First-principles data

At the GW (G0W0 from r²SCAN) level, brannerite-type MnO6V2 (C2/m, No. 12) shows a computed least direct gap of 2.05 eV, a computed band gap with spin-orbit coupling of 1.91 eV, a distance between the two spins' valence tops of 2.21 eV, a distance between the two spins' conduction bottoms of 0.12 eV, a quasiparticle weight at valence top of 0.68 and a quasiparticle weight at conduction bottom of 0.69. Measurements on MnO6V2 (C2/m) find a smallest direct gap of 1.44 eV (powder, diffuse reflectance) and a band gap of 1.31 eV (powder, diffuse reflectance).
According to HSE06, BaI2 (Fm-3m, No. 225) has a computed least direct gap of 4.51 eV.
At the HSE06 level, AuBa2LiSb2 (P-6m2, No. 187) shows a computed least direct gap of 0.12 eV and a computed band gap with spin-orbit coupling of 0.00 eV.
At the HSE06 level, Gd3O6Ru (Ia-3, No. 206) shows a computed least direct gap of 2.08 eV.
According to r²SCAN, NaIrO3 (R-3) has a computed least direct gap of 0.18 eV.
At the DD-RSH-CAM level, CsErZnTe3 (Cmcm) (on the r2SCAN+rVV10 structure) (remark: 4f levels left out) shows a computed least direct gap of 2.50 eV. When it is measured, the band gap is 2.12 eV (approximate value).
According to r²SCAN, Nb2O8PuRb3 (P-3m1, No. 164) has a computed least direct gap of 0.84 eV.
At the HSE06 level, DyO6SbTi (P312, No. 149) (remark: 4f levels left out) shows a computed least direct gap of 4.77 eV and a computed band gap with spin-orbit coupling of 4.63 eV.
At the HSE06 level, AgAlCr4Te8 (F-43m) shows a computed least direct gap of 0.47 eV.
According to HSE06, 3R-NbS2 has a computed least direct gap of 0.70 eV.
According to HSE06, In3N4Y (Cm, No. 8) has a computed least direct gap of 1.38 eV.
At the r²SCAN+rVV10 level, La4FeSb2Se10 (Pbcm) shows a computed least direct gap of 0.34 eV and a computed band gap with spin-orbit coupling of 0.34 eV.
At the HSE06 level, BaC2CdO6 (R-3, No. 148) shows a computed least direct gap of 5.71 eV and a computed band gap with spin-orbit coupling of 5.46 eV.
According to HSE06, Br6In2TiTl (P-1, No. 2) has a computed least direct gap of 2.21 eV and a computed band gap with spin-orbit coupling of 2.10 eV.
According to HSEsol, ilmenite-type CaO3Sn has a computed least direct gap of 5.22 eV, a computed band gap with spin-orbit coupling of 4.92 eV, a density of 5.27 g/cm³ and an energy above competing phases of 12 meV/atom. In experiments on it, the band gap is 4.4 eV (powder, optical absorption). In experiments on CaO3Sn (perovskite type, Pnma), the density is 5.572 g/cm³ (X-ray cell volume).
At the HSE06 level, FLi3Po (Pm-3m, No. 221) shows a computed least direct gap of 3.15 eV, a density of 5.27 g/cm³ and an energy above competing phases of 79 meV/atom.